Formula; Space group; System; measured; Functional; Remark; Calculated band gap [eV]
Al5P3Sb2; I-4m2; (100) surface, 4.1 Å film; -; HSE06+D3(BJ); -; 1.9
Li4GeO3(O2); Pmn2_1; -; -; evGW0; -; 4.9
HfBr2Cl2; P2/c; -; -; HSE06; -; 4.4
SrBi2O6; P-31m; -; optical gap = 1.93 eV (diffuse reflectance); HSE06@PBE; -; 2.7
Ir6Ga2B; Fm-3m; -; -; r²SCAN; -; 0.0
Ga6Ge2SiS3; I-42d; -; -; HSE06; -; 1.8
MgIn2Te4; I-42m; -; -; DD-r2SCANH with spin-orbit coupling; -; 1.5
KAs2Te; C2/m; -; -; r2SCAN+rVV10; -; 1.1
ordered Ba0.75Ca0.25Nd2PdO5; I4; -; -; r²SCAN; 4f levels left out; 2.7
Mn2ScNbO6; R3; -; -; r²SCAN; -; 2.1
MgSc2S4; Fd-3m; -; band gap = 3.0 eV (powder, 300 K, optical); r²SCAN; -; 2.0
Ag2PdO2; Immm; -; -; HSE06; -; 1.1
elpasolite Cs2KCoF6; -; -; -; GW (G0W0 from r2SCAN); -; 5.7
ThSi2; I41/amd; -; band gap = 0 eV (a metal, no gap); r²SCAN; -; 0.0
K2ZnO2; Ibam; -; -; HSE06; -; 3.8
MgS; F-43m; -; -; HSE06; -; 4.6
YAlO3; R-3; -; -; HSE06@PBE; -; 6.6
CdSnAsP; I212121; -; -; G0W0 with spin-orbit coupling; -; 0.6
α-cristobalite SiO2; P4_12_12; -; SiO2 (amorphous, fused silica): band gap = 9.0 eV (298 K); SCAN; -; 6.3
CuFeSiO4; I-4; -; -; r2SCAN+U; -; 0.7
Cs2TlInF6; Fm-3m; -; -; HSE06; -; 5.5
Li2N3; Pm-3; -; -; r²SCAN; -; 0.0
Pt2SeI2; I-4m2; -; -; r2SCAN+rVV10; -; 0.3
Zr2HfC; P6_3/mmc; lattice parameters set to Zr2RuC values; -; WC; -; 0.0